First-principles data

* Ti₂Cr₃Si [R3̄m, rhombohedral]: r²SCAN unscreened Drude plasma energy 4.11 eV, lowest principal unscreened plasma frequency 3.96 eV, energy of the lowest-lying plasmon 20.19 eV, −ε1/ε2 at 633 nm 0.09, total solar absorptance of an opaque surface 38 %, T_vis of a 10 nm film 15 %
* greenockite (cadmium(II) sulfide): PBEsol electron effective mass 0.12 m_0; vs experimental value: electron mass 0.205 m_e (wurtzite, single crystal, exciton magneto-absorption)
* Ca₂SnGeP₄ [I4̄, tetragonal]: HSE06 calculated energy band gap 1.72 eV
* Cs₅CuSb₂ [R3̄m, rhombohedral], (112̄0) surface plane, 12.7 Å thick film: PET-MAD-S 1.6 (machine-learned potential) surface energy 0.23 J/m^2
* Zr2Mo3Cr [R-3m]: r²SCAN Mo NQCC (absolute value) 2.51 MHz, highest NQR transition frequency for Mo 0.716 MHz, Vzz(Cr) -1.44 ×10²¹ V/m², ηQ(Cr) 0.00, Cr NQCC (absolute value) 5.24 MHz, highest NQR transition frequency for Cr 2.62 MHz
* HfCr2Al4 [I4/mmm]: r²SCAN maximum local spin magnetic moment μ_spin within a sphere 2.75 μ_B
* TiPt₂Zn₂ [C2/m, monoclinic], (0 0 1) surface plane, 13.3 Å thick film: r²SCAN surface energy 1.37 J/m^2
* Mg₂IrAl₃ [R3̄m, rhombohedral]: LAK formation energy per atom -0.46 eV/atom
* lutetium aluminum garnet (Lu₃Al₅O₁₂), Zr at the Lu position (Zr_Lu): r2SCAN with HSE06 band edges zero-phonon transition energy for hole capture by the q = 0 defect 5.04 eV, structural relaxation energy after a defect of charge 0 captures a hole 0.97 eV, mean phonon energy Eph for capture of a hole by the 0 charge state 73 meV, lower limit on the Huang–Rhys factor for hole capture by a center of charge 0 13.3, classical barrier for nonradiative hole capture in charge state 0 4.24 eV, luminescence band maximum for radiative capture of a hole by the defect with charge 0 4.07 eV
* CuRhS₂ [R3̄m, rhombohedral]: r2SCAN shifted to the HSE06 gap n∞ 3.18, electronic dielectric constant 10.1, refractive index n (λ = 589 nm) 3.87, double refraction at long wavelengths 0.060, birefringence value (Δn) at λ = 589 nm 0.339, direct absorption edge (α = 1 μm⁻¹) 2.23 eV
* C15 YRh₂: LAK formation energy per atom -0.72 eV/atom; vs experimental value: formation enthalpy -196.2 kJ/mol (powder, direct synthesis calorimetry at 1473 K)
* ZnFeTi(PO4)3 [R3c]: r2SCAN+U average on-site harmonic force constant for zinc 94 N/m, average on-site harmonic force constant for iron 301 N/m, average on-site harmonic force constant for titanium 402 N/m, average on-site harmonic force constant for phosphorus 984 N/m, average on-site harmonic force constant for oxygen 350 N/m
* Pb3TaTi2O9 [P-3m1]: r²SCAN cell parameter a 5.631 Å, c-axis length 6.916 Å, mass per unit volume 9.113 g/cm^3, mean nearest-neighbour (NN) spacing 2.140 Å
* AgCuCdSiTe4 [I-4], Cd on Ag's site, in the growth that favours it most: r2SCAN+rVV10 with HSE06 band edges E_form at the VBM (q = +1) -0.03 eV, E_form at the VBM (q = 0) 1.12 eV
* KNd2CuS4 [Cmcm]: r²SCAN ΔE(VB1–VB2) 0.02 eV
* Zr₂Al₃ [P4/m, tetragonal]: r²SCAN unscreened Drude plasma energy 3.42 eV, lowest principal unscreened plasma frequency 3.13 eV, energy of the lowest-lying plasmon 16.38 eV, total solar absorptance of an opaque surface 44 %, T_vis of a 10 nm film 25 %, width of the hyperbolic frequency range 0.00 eV
* Na₂Mg₃F₈ [C2/m, monoclinic]: r²SCAN mean atomic volume 12.4 A^3/atom
* manganese(II) oxide (100) [Fm3̄m] on silicon(100) [Fd3̄m]: r2SCAN+rVV10 d_min (film–substrate) 1.70 Å, interface dipole potential -1.35 eV
* Tl2Cu2SnS4 [Ibam]: r2SCAN0 formation energy per atom -0.49 eV/atom
* clinopyroxene NaFeGe₂O₆: r2SCAN+U (remark: without LO-TO splitting) highest phonon wavenumber at q = 0 (without LO–TO splitting) 918 cm^-1
* Sc₄InSnN₂ [P6̄m2, hexagonal]: r²SCAN number of electrons in occupied 3d states per Sc atom 1.7, occupied Sc 3d band centre relative to EF -2.45 eV, number of electrons in occupied 5s states per In atom 1.2, occupied In 5s band centre relative to EF -5.15 eV, number of electrons in occupied 5p states per In atom 2.3, occupied In 5p band centre relative to EF -2.20 eV
* Y₂Ni₈P [Amm2, orthorhombic]: r²SCAN average Y Bader charge 1.74 e, average Ni Bader charge -0.34 e, average P Bader charge -0.75 e
* CaCoGe₂ [Cmcm, orthorhombic]: r²SCAN interband part of Im ε(ω) at a photon energy of 3 eV 10, interband part of Im ε(ω) at a photon energy of 5 eV 9.1
* Ba2SnVO6 [I4/mmm]: r2SCAN+U energy above the ground-state hull 86 meV atom⁻¹, mass per unit volume 6.77 g/cm^3, ΔEf with SOC -2.697 eV/atom
* K₃Y₂ScSe₆ [C2/m, monoclinic]: r2SCAN+rVV10 energy above the ground-state hull 7 meV atom⁻¹, E_coh per atom 4.65 eV/atom, mass per unit volume 4.08 g/cm^3
* InAlSe3 [C2/m]: HSE06+D3(BJ) lowest zone-center optical phonon frequency (negative if imaginary) 40.63 cm^-1
* BaPrMn₂O₆ [P4/mmm, tetragonal]: r2SCAN+U mean atomic volume 11.9 A^3/atom
* TlFeVSe3 [P21/m]: r²SCAN average QTAIM atomic volume of Tl 31.5 Å³, average QTAIM atomic volume of Fe 12.6 Å³, average QTAIM atomic volume of V 10.8 Å³, average QTAIM atomic volume of Se 28.7 Å³
* Y₂OsPt₃Si₄ [P4̄m2, tetragonal]: r²SCAN electronic DOS in a window of about ±0.2 eV centered on the Fermi energy 0.286 states/eV per atom
* ordered Hg₀.₂₅Cd₀.₇₅Te [I4̄2m, tetragonal], holes: HSE06 + SOC S at carrier concentration 1e+18 cm⁻³ and T = 300 K 454 μV/K, S at carrier concentration 1e+19 cm⁻³ and T = 300 K 260 μV/K, S at carrier concentration 1e+20 cm⁻³ and T = 300 K 98 μV/K, S at carrier concentration 1e+21 cm⁻³ and T = 300 K 28 μV/K
* LaAuSb [P6₃mc, hexagonal]: PBEsol C33 76.42 GPa, C44 37.52 GPa, Drude ħω_p (rms average over x, y and z) 2.490 eV, ωp (basal plane) 1.585 eV, Drude ħω_p (c-axis component) 3.686 eV, ρ × λ (directional average) 28.83 10⁻¹⁶ Ω m²
* TmPt2 [Fd-3m]: HSE06, corrected for spin-orbit coupling formation energy per atom -1.19 eV/atom